Calculated properties

With DFT (r2SCAN), we obtain for Al2AsSb (space group Pmn21) (at 1.5 GPa) an average volume per atom of 25.5 Å^3/atom.

Calculations on Ag2Au3Sr (space group P6/mmm, No. 191) with AM05 yield an average volume per atom of 20.6 Å^3/atom.

With HSE06+D3, we obtain for hydrogen bromide phase III an average volume per atom of 25.0 Å^3/atom. When HBr (Cmc21) is measured, the volume is 23.36 Å³/atom (diffraction).

With r2SCAN+U, we obtain for K2Co(SeO4)2·2H2O (space group P-1, No. 2) an average volume per atom of 12.5 Å^3/atom. Experiment gives K2Co(SeO4)2·2H2O (P-1) a volume of 12.52 Å³/atom (diffraction).

With HSEsol, we obtain for Ba2Se4Ti (space group P21/m, No. 11) an average volume per atom of 30.4 Å^3/atom.

With MACE-MPA-0 (machine-learned potential), we obtain for AgBC4N4 (space group P-43m) (+1.6% uniaxial strain along [001]) an average volume per atom of 18.6 Å^3/atom.

With HISS, we obtain for CsNaO2Pd (space group C2/m, No. 12) an average volume per atom of 19.2 Å^3/atom.

Calculations on PdY2Zn (space group P4/mmm, No. 123) with DFT (r2SCAN) yield an average volume per atom of 22.0 Å^3/atom.